First-principles data

At the PBEsol+DMFT level, Fe (Fm-3m) (remark: doubtful: the result may owe much to the strain of another method's geometry) shows an electronic specific-heat coefficient γ of 7.201 mJ/(mol K²). As measured, Fe (Im-3m) has a Sommerfeld coefficient of 5.02 mJ/(mol K²) (low-temperature linear term, rough value).
At the PBEsol+DMFT level, Nb4MnFe5Al2 (Amm2) shows an electronic specific-heat coefficient γ of 183.2 mJ/(mol K²).
At the r2SCAN+U level, ZnV2O4 (I4_1/a) shows a molar heat capacity at constant volume at 50 K of 11.9 J/(mol K), a molar heat capacity at constant volume at 100 K of 42.7 J/(mol K), a molar heat capacity at constant volume at 200 K of 99.4 J/(mol K), a molar heat capacity at constant volume at 298 K of 130.9 J/(mol K), a molar heat capacity at constant volume at 600 K of 161.7 J/(mol K) and a molar heat capacity at constant volume at 1000 K of 169.4 J/(mol K).
At the PBEsol+DMFT level, Ru5Pt4 (I4/mmm) (uniaxial [110] strain of +3%) shows an electronic specific-heat coefficient γ of 22.329 mJ/(mol K²).
At the PBEsol+DMFT level, V3Se2 (I4/mmm) (on the lattice of V3S2) shows an electronic specific-heat coefficient γ of 8.795 mJ/(mol K²).
At the r2SCAN level, La3Mg2Al7 (R-3m) shows an E_hull of 13 meV/atom, an atomization energy per atom of 3.78 eV atom⁻¹, a D(E_F) of 0.37 per eV per atom, a bare Sommerfeld coefficient of 10.3 mJ/(mol K²) and a mass density of 4.11 g/cm3.
According to r2SCAN, TaNbNi6 (Cmmm) has an average linear thermal expansion coefficient at room temperature of 8.642 ppm/K, an overall Grueneisen parameter (T = 300 K) of 1.887, a heat capacity at room temperature under constant pressure of 190.48 J/(mol K) and a standard entropy at 298.15 K of 234.24 J/(mol K).
At the r2SCAN level, fluorite-type PtIn2 shows a molar heat capacity at constant volume at 50 K of 36.0 J/(mol K), a molar heat capacity at constant volume at 100 K of 60.3 J/(mol K), a molar heat capacity at constant volume at 200 K of 70.8 J/(mol K), a molar heat capacity at constant volume at 298 K of 72.9 J/(mol K), a molar heat capacity at constant volume at 600 K of 74.4 J/(mol K) and a molar heat capacity at constant volume at 1000 K of 74.7 J/(mol K).
At the r2SCAN level, SrCu2Si (Pmmn) shows an E_hull of 17 meV/atom, an atomization energy per atom of 3.87 eV atom⁻¹, a D(E_F) of 0.28 per eV per atom, a bare Sommerfeld coefficient of 2.64 mJ/(mol K²) and a mass density of 5.18 g/cm3.
According to r2SCAN+rVV10, CsPaTe2 (R-3m) has an E_hull of 26 meV/atom, an atomization energy per atom of 4.32 eV atom⁻¹, a D(E_F) of 0.41 per eV per atom, a bare Sommerfeld coefficient of 3.84 mJ/(mol K²), a mass density of 6.58 g/cm3 and a formation enthalpy with spin-orbit coupling of -1.144 eV atom⁻¹.
At the r2SCAN level, SrAl2C2 (P-3m1) shows a min. optical phonon freq. at Γ (imag. as negative) of 145.0 cm⁻¹, an average linear thermal expansion coefficient at room temperature of 7.450 ppm/K, an in-plane (⊥ c) coefficient of linear thermal expansion at room temperature of 5.954 ppm/K, a linear thermal expansion coefficient parallel to the c axis at room temperature of 10.44 ppm/K, an overall Grueneisen parameter (T = 300 K) of 1.253 and a heat capacity at room temperature under constant pressure of 93.65 J/(mol K).
At the r2SCAN level, Ca3ScPt4 (P4/mmm) shows an E_hull of 28 meV/atom, an atomization energy per atom of 5.16 eV atom⁻¹, a D(E_F) of 0.38 per eV per atom, a bare Sommerfeld coefficient of 7.04 mJ/(mol K²), a mass density of 9.80 g/cm3 and a formation enthalpy with spin-orbit coupling of -0.979 eV atom⁻¹.
According to r2SCAN, Bi2PtIrO8 (P2/m) has an E_hull of 124 meV/atom, an atomization energy per atom of 4.21 eV atom⁻¹, a D(E_F) of 0.17 per eV per atom, a bare Sommerfeld coefficient of 4.7 mJ/(mol K²), a mass density of 9.75 g/cm3 and a formation enthalpy with spin-orbit coupling of -0.801 eV atom⁻¹.
According to r2SCAN+rVV10, a-SnO2-In2O3-Ga2O3 (molar ratio 81.7:11.2:7.1) (remark: a learned potential made the glass) has a vibrational entropy S_vib at room temperature of 2.41 k_B per atom and a ZPE of 67.8 meV/atom.
According to r2SCAN+rVV10, La5Zn2N2 (Ima2) has an E_hull of 89 meV/atom, an atomization energy per atom of 4.59 eV atom⁻¹, a D(E_F) of 0.66 per eV per atom, a bare Sommerfeld coefficient of 14.04 mJ/(mol K²) and a mass density of 5.86 g/cm3.
At the r2SCAN level, TaNb6In (Pm-3) shows an E_hull of 0.0 meV/atom, an atomization energy per atom of 6.18 eV atom⁻¹, a D(E_F) of 0.73 per eV per atom, a bare Sommerfeld coefficient of 13.68 mJ/(mol K²), a mass density of 9.57 g/cm3 and a formation enthalpy with spin-orbit coupling of -0.068 eV atom⁻¹.
According to r2SCAN, ThCr2Si2-type LaCo2P2 (I4/mmm) has an E_hull of 0.0 meV/atom, an atomization energy per atom of 5.04 eV atom⁻¹, a D(E_F) of 0.49 per eV per atom, a bare Sommerfeld coefficient of 5.70 mJ/(mol K²) and a mass density of 6.64 g/cm3. As measured, it has a Sommerfeld coefficient of 19 mJ/(mol K²) (single crystal, C/T vs T^2 plot).
According to PBEsol+DMFT, HfPd (Pmma) has an electronic specific-heat coefficient γ of 4.162 mJ/(mol K²).
At the r2SCAN with the coupling to phonons level, YRh4B4 (P42/nmc) (spin-orbit: if heavy) shows an electronic heat capacity coefficient calculated with r2SCAN, after any correction for spin-orbit interaction of 21.67 mJ/(mol K²). When it is measured, the Sommerfeld coefficient is 21.96 mJ/(mol K²) (CeCo4B4 type, heat capacity).
At the PBEsol+DMFT level, Co5Cu7 (Cmmm) shows an electronic specific-heat coefficient γ of 165.2 mJ/(mol K²).
At the r2SCAN level, Y6C2PS3 (C2/m) shows an E_hull of 9 meV/atom, an atomization energy per atom of 6.09 eV atom⁻¹, a D(E_F) of 0.16 per eV per atom, a bare Sommerfeld coefficient of 4.7 mJ/(mol K²) and a mass density of 4.72 g/cm3.
At the r2SCAN, harmonic, at constant volume level, Hf26Nb2Mo4C19N13 (P4/mmm) shows a r2SCAN harmonic phonon heat capacity at 298 K of 1210 J/(mol K).
According to r2SCAN, La6IrPd3 (P21/c) has an E_hull of 53 meV/atom, an atomization energy per atom of 4.97 eV atom⁻¹, a D(E_F) of 0.85 per eV per atom, a bare Sommerfeld coefficient of 20.1 mJ/(mol K²), a mass density of 7.36 g/cm3 and a formation enthalpy with spin-orbit coupling of -0.660 eV atom⁻¹.
According to r2SCAN, perovskite-type CeRh3B has an E_hull of 0.0 meV/atom, an atomization energy per atom of 6.09 eV atom⁻¹, a D(E_F) of 0.81 per eV per atom, a bare Sommerfeld coefficient of 9.55 mJ/(mol K²) and a mass density of 10.24 g/cm3. As measured, it has a Sommerfeld coefficient of 10 mJ/(mol K²) (roughly, below 10 K, from the heat capacity, on a polycrystal).
According to r2SCAN, Ca2MgNiGa6 (P-3m1) has an E_hull of 91 meV/atom, an atomization energy per atom of 3.16 eV atom⁻¹, a D(E_F) of 0.37 per eV per atom, a bare Sommerfeld coefficient of 8.6 mJ/(mol K²) and a mass density of 4.91 g/cm3.
At the PBEsol+DMFT level, the (1 1 0) Heusler ZrCo2Al surface (film thickness 4.2 Å) shows an electronic specific-heat coefficient γ of 7.628 mJ/(mol K²).
According to r2SCAN, YbAg3P2S8 (C2/c) has an E_hull of 0.0 meV/atom, an atomization energy per atom of 3.54 eV atom⁻¹, a D(E_F) of 0.58 per eV per atom, a bare Sommerfeld coefficient of 19.2 mJ/(mol K²), a mass density of 4.36 g/cm3 and a formation enthalpy with spin-orbit coupling of -0.616 eV atom⁻¹.
At the PBEsol+DMFT level, MgZnMo2P4 (P-3m1) shows an electronic specific-heat coefficient γ of 2.992 mJ/(mol K²).
According to PBEsol+DMFT, Fe2Al3 (I4/mmm) has an electronic specific-heat coefficient γ of 17.600 mJ/(mol K²).
At the r2SCAN level, LuNi2 Laves phase shows an E_hull of 0.0 meV/atom, an atomization energy per atom of 5.01 eV atom⁻¹, a D(E_F) of 0.57 per eV per atom, a bare Sommerfeld coefficient of 3.99 mJ/(mol K²) and a mass density of 11.31 g/cm3.
At the PBEsol+DMFT level, Ti2CrZn (P4/mmm) shows an electronic specific-heat coefficient γ of 9.728 mJ/(mol K²).
At the r2SCAN level, MgCu3 (I4/mmm) shows an E_hull of 67 meV/atom, an atomization energy per atom of 3.38 eV atom⁻¹, a D(E_F) of 0.29 per eV per atom, a bare Sommerfeld coefficient of 2.72 mJ/(mol K²) and a mass density of 6.90 g/cm3.